Laboratory data

Q: What unit-cell volume has been measured for Cd3H2CSeO8 (Pnma, 60 atoms per cell, diffraction)?
A: 715.2 Å³.

Q: What unit-cell volume has been measured for Ir3Ti (L1_2, Pm-3m, 4 atoms per cell)?
A: 56.93 Å³.

Task: give the experimental result for Sr2CoP2O8 (P21/c, 78 atoms per cell, diffraction).
Answer: unit-cell volume 1051 Å³

Q: What unit-cell volume has been measured for Fe2Lu (MgCu2 type, Fd-3m, Z = 8)?
A: 376.1 Å³.

Q: What unit-cell volume has been measured for MgTe2 (Pa-3, Z = 4, diffraction)?
A: 346.7 Å³.

Q: What unit-cell volume has been measured for Ti5Ge3 (P63/mcm, 16 atoms per cell, diffraction)?
A: 256.9 Å³.

Task: give the experimental result for LiInSe2 (I-42d, 16 atoms per cell, powder).
Answer: unit-cell volume 398.2 Å³

Task: give the experimental result for YMnO3 (P63cm, 30 atoms per cell, powder, 298 K, synchrotron XRD).
Answer: unit-cell volume 368.5 Å³

Task: give the experimental result for Tb2Ru3Ge5 (Ibam, Z = 4).
Answer: unit-cell volume 690.2 Å³

Task: give the experimental result for Dy7InCo4Ge12 (P4/m, Z = 1, 293 K, diffraction).
Answer: unit-cell volume 447.8 Å³

Q: What unit-cell volume has been measured for VH8N2F5 (Pnma, Z = 4, 93 K, diffraction)?
A: 526.6 Å³.

Task: give the experimental result for NaBr (cubic, Fm-3m, 8 atoms per cell).
Answer: unit-cell volume 213.5 Å³